DFT results

LaAu2In2 intermetallic (I4/mmm) was studied in DFT-r2SCAN, where its shear modulus equals 24.6 GPa, its Young's modulus equals 67.5 GPa, its Poisson ratio equals 0.37, its density equals 10.5 g/cm³, its hydrostatic bulk modulus equals 87.4 GPa and its universal anisotropy index equals 0.31. Within DFT-r2SCAN, Ba2InSi (Amm2) is found to have a shear modulus of 18.2 GPa, a Young's modulus of 45.1 GPa, a Poisson ratio of 0.24, a density of 4.71 g/cm³, a hydrostatic bulk modulus of 28.7 GPa and a universal anisotropy index of 0.48. Within DFT-r2SCAN, TaMnPt2 intermetallic (I4/mmm) is found to have a shear modulus of 110 GPa, a Young's modulus of 284 GPa, a Poisson ratio of 0.29, a density of 17.1 g/cm³, a hydrostatic bulk modulus of 225 GPa and a universal anisotropy index of 0.67. VW3 (Fm-3m) was studied in DFT-r2SCAN, where its shear modulus equals 125 GPa and its Young's modulus equals 329 GPa. Within r2SCAN+U, CoNbO4 (cobalt niobium oxide) (C2/m) is found to have a shear modulus of 81.8 GPa, a Young's modulus of 215 GPa, a Poisson ratio of 0.31, a density of 5.08 g/cm³, a hydrostatic bulk modulus of 192 GPa and a universal anisotropy index of 1.0. Ba2Zn4In3Sn intermetallic (P-4m2) was studied in DFT-r2SCAN, where its shear modulus equals 21.4 GPa, its Young's modulus equals 55.7 GPa, its Poisson ratio equals 0.30, its density equals 6.50 g/cm³, its hydrostatic bulk modulus equals 46.4 GPa and its universal anisotropy index equals 0.06. Within DFT-r2SCAN, Lu2AlSi2 (lutetium aluminum silicide) (Immm) is found to have a shear modulus of 67.3 GPa, a Young's modulus of 165 GPa, a Poisson ratio of 0.22, a density of 7.62 g/cm³, a hydrostatic bulk modulus of 98.9 GPa and a universal anisotropy index of 0.36. Within DFT-r2SCAN, Ca4PdPt2Ag intermetallic (R-3m) is found to have a shear modulus of 28.3 GPa, a Young's modulus of 74.1 GPa, a Poisson ratio of 0.31, a density of 7.28 g/cm³, a hydrostatic bulk modulus of 65.1 GPa and a universal anisotropy index of 0.04. Within DFT-r2SCAN, RuCuZnAl intermetallic (Pmmm) is found to have a shear modulus of 84.6 GPa, a Young's modulus of 219 GPa, a Poisson ratio of 0.29, a density of 8.24 g/cm³, a hydrostatic bulk modulus of 176 GPa and a universal anisotropy index of 1.3. Sc2TiN3 (scandium titanium nitride) (C2/m) was studied in DFT-r2SCAN, where its shear modulus equals 185 GPa and its Young's modulus equals 441 GPa. Within DFT-r2SCAN, Mg4AgSn intermetallic (C2/c) is found to have a shear modulus of 17.7 GPa, a Young's modulus of 47.0 GPa, a Poisson ratio of 0.33, a density of 4.05 g/cm³, a hydrostatic bulk modulus of 43.7 GPa and a universal anisotropy index of 1.2. LaYPt4In2 intermetallic (P-6m2) was studied in DFT-r2SCAN, where its shear modulus equals 39.4 GPa, its Young's modulus equals 107 GPa, its Poisson ratio equals 0.35, its density equals 12.2 g/cm³, its hydrostatic bulk modulus equals 118 GPa and its universal anisotropy index equals 0.09. PrYbSe3 (Cmcm) was studied in r2SCAN+rVV10, where its shear modulus equals 27.1 GPa, its Young's modulus equals 71.4 GPa, its Poisson ratio equals 0.32, its density equals 6.93 g/cm³, its hydrostatic bulk modulus equals 64.7 GPa and its universal anisotropy index equals 0.54. Within r2SCAN+rVV10, C17H20O (Cc) is found to have a shear modulus of 5.4 GPa, a Young's modulus of 13.9 GPa, a Poisson ratio of 0.29, a density of 1.26 g/cm³, a hydrostatic bulk modulus of 10.7 GPa and a universal anisotropy index of 1.3. FeIn3Ti2O10 (iron indium titanium oxide) (P2_1) was studied in r2SCAN+U, where its shear modulus equals 91.9 GPa, its Young's modulus equals 238 GPa, its Poisson ratio equals 0.30, its density equals 5.96 g/cm³, its hydrostatic bulk modulus equals 190 GPa and its universal anisotropy index equals 0.12. Within DFT-r2SCAN, ordered AuIn0.5Al1.5 (P-4m2) is found to have a shear modulus of 36.5 GPa, a Young's modulus of 98.4 GPa, a Poisson ratio of 0.35, a density of 8.41 g/cm³, a hydrostatic bulk modulus of 107 GPa and a universal anisotropy index of 0.28. Mg2MnTi3S8 (magnesium manganese titanium sulfide) (R-3m) was studied in DFT-r2SCAN, where its shear modulus equals 27.2 GPa, its Young's modulus equals 73.2 GPa, its Poisson ratio equals 0.35, its density equals 3.00 g/cm³, its hydrostatic bulk modulus equals 79.8 GPa and its universal anisotropy index equals 1.1. Within r2SCAN+rVV10, GaTeSe2 (Pm) is found to have a shear modulus of 13.4 GPa, a Young's modulus of 33.8 GPa, a Poisson ratio of 0.26, a density of 5.08 g/cm³, a hydrostatic bulk modulus of 21.8 GPa and a universal anisotropy index of 1.1. Mg3Cr2O8 (magnesium chromium oxide) (Cmce) was studied in r2SCAN+U, where its shear modulus equals 67 GPa and its Young's modulus equals 170 GPa. Ge3N4 (Cmmm) was studied in DFT-r2SCAN, where its shear modulus equals 137 GPa and its Young's modulus equals 343 GPa. Experimentally, Ge3N4 (Fd-3m) has a shear modulus of 188 GPa (laser ultrasonics). Within DFT-r2SCAN, Ca6PdAu5 intermetallic (Cmmm) is found to have a shear modulus of 22.8 GPa, a Young's modulus of 60.2 GPa, a Poisson ratio of 0.32, a density of 7.98 g/cm³, a hydrostatic bulk modulus of 56.5 GPa and a universal anisotropy index of 0.09. RbTl5Br6 (C2/m) was studied in r2SCAN+rVV10, where its shear modulus equals 6.7 GPa, its Young's modulus equals 18.1 GPa, its Poisson ratio equals 0.36, its density equals 6.00 g/cm³, its hydrostatic bulk modulus equals 20.9 GPa and its universal anisotropy index equals 11. ReO2 (rhenium oxide) (Pbcn) was studied in DFT-r2SCAN, where its shear modulus equals 168 GPa, its Young's modulus equals 423 GPa, its Poisson ratio equals 0.26, its density equals 11.6 g/cm³, its hydrostatic bulk modulus equals 292 GPa and its universal anisotropy index equals 1.1. Experimentally, ReO2 (Pbcn) has a density of 11.4 g/cm³ (orthorhombic, 298 K). Within DFT-r2SCAN, SnTaSe2 (P63/mmc) is found to have a shear modulus of 28.4 GPa, a Young's modulus of 74.7 GPa, a Poisson ratio of 0.31, a density of 8.04 g/cm³, a hydrostatic bulk modulus of 67.2 GPa and a universal anisotropy index of 4.6.